DFT results

* BaSiN2 (I-42d), biaxially strained by +0.8% in the (110) plane: SOGGA11 volume 14.3 Å³/atom; vs experimental value: unstrained BaSiN2 (Cmce): volume = 15.09 Å³/atom (150 K, diffraction)
* VO (121) (Pmmn), VO-terminated, with VO beneath, from the bulk band edges: r2SCAN+U surface ionization energy 2.79 eV
* Pd13Ga5 (C2/m): r²SCAN elastic constant (C44) 70.8 GPa, elastic constant (C55) 38.2 GPa, elastic constant (C66) 62.3 GPa, elastic constant (C15) 7.4 GPa, elastic constant (C25) 5.7 GPa, elastic constant (C35) -5.8 GPa
* Ag5Sb (C2/m): r²SCAN colour CIELAB (L*) 85, colour CIELAB (a*) 1, colour CIELAB (b*) -2, colour CIELAB (C*) 2
* LaZn2Ga4 (Cmmm): r²SCAN electrons per atom (filled shells, Ga 4s) 1.2, band centre from the Fermi level (filled shells, Ga 4s) -5.96 eV, electrons per atom (filled shells, Ga 4p) 2.2, band centre from the Fermi level (filled shells, Ga 4p) -3.74 eV
* ScI3 (R-3), hole self-trapping: r2SCAN+rVV10 trapping energy 0.03 eV, level above valence band 0.62 eV, distortion energy 0.59 eV
* MgAg4Zn5 (P4/mmm): r²SCAN permittivity at 633 nm (ε1) -18, permittivity at 633 nm (ε2) 18
* α-PbO2-type SnO2 (Pbcn): vdW-DF-cx volume 12.3 Å³/atom; vs experimental value: SnO2 (P42/mnm): volume = 11.91 Å³/atom (diffraction)
* BaRh2Ge2 (101) (I4/mmm), 11.8 Å thick: PET-OMAD-S (machine-learned potential) surface energy 1.19 J/m2
* Sc2TaNbGe2 (P-4m2): HSE06 formation energy -0.72 eV/atom
* Si0.78Al0.22O0.45N0.96 glass: r2SCAN+rVV10 (remark: a learned potential made the glass) harmonic heat capacity (500 K) 0.968 J/(g K), harmonic heat capacity (600 K) 1.04 J/(g K)
* SrRhF6 (Fm-3m): r²SCAN mean Bader basin volume (Sr) 17.8 Å³, mean Bader basin volume (F) 16.8 Å³
* La5YN6 (C2/m): r²SCAN field gradient Vzz (Y) 0.67 ×10²¹ V/m², field gradient's asymmetry (Y) 0.73
* chalcopyrite LiInSe2 (I-42d): r2SCAN+rVV10 and r2SCAN elastic constant (C11) 45.3 GPa, elastic constant (C12) 28.0 GPa, elastic constant (C13) 32.1 GPa, elastic constant (C33) 51.6 GPa, elastic constant (C44) 22.6 GPa, elastic constant (C66) 19.4 GPa
* HgSe (R3m): Stillinger-Weber (force field) elastic constant C44 17.02 GPa, Poisson's ratio (Hill average) 0.337, longitudinal speed of sound in a polycrystal 3.050 km/s, transverse speed of sound in a polycrystal 1.511 km/s, elastic Debye temperature 166.0 K; vs experimental value: HgSe (F-43m): Poisson's ratio = 0.361 (isotropic average of measured elastic constants); HgSe (zinc blende, F-43m): Debye temperature = 152 K (from elastic constants)
* YFe5P3 (Pnma): r²SCAN log moment slope with log volume 1.18, hydrostatic bulk modulus 125 GPa
* WMoTe2Se2 (P3m1), 300 K: r2SCAN+rVV10 frequency below which heat is carried in 100 nm grains (50%) 70 cm-1, frequency below which heat is carried in 100 nm grains (90%) 116 cm-1
* Ga1.25Al0.75O3 (C2/m), random solid solution: HSE06 theoretical band gap 4.89 eV
* Gd(NO3)(OH)2 (P2_1): AM05 (remark: in its own antiferromagnetic order) net magnetic moment 0.00 μB/atom
* Sr3VO4 (P2/c): r²SCAN largest spin moment on one atom 2.408 μB
* Ca3Cu2Al9 (Immm): r²SCAN plasma frequency 4.28 eV, rms Fermi velocity 6.60 ×10⁵ m/s, resistivity times mean free path 18.4 ×10⁻¹⁶ Ω m², lowest plasma frequency 3.58 eV, highest plasma frequency 4.74 eV, resistivity times mean free path along best axis 15.1 ×10⁻¹⁶ Ω m²
* WSb2O6 (P-1), O vacancy, 2i Wyckoff site with reduced coordinates (0.31, 0.12, 0.44): DD-RSH-CAM (remark: further charges may be stable) transition level above valence band (+2/0) 2.56 eV, transition level below conduction band (+2/0) 0.41 eV
* NiTeF2 (100) (P2/c), Te-terminated, with F beneath: r2SCAN+rVV10 work function 5.22 eV
* VS2–1L Bi2Se3 interface: r2SCAN+rVV10 with HSE06 band edges (remark: this method failed a lab check: a barrier's change between two contacts, against spectra) hole barrier 0.827 eV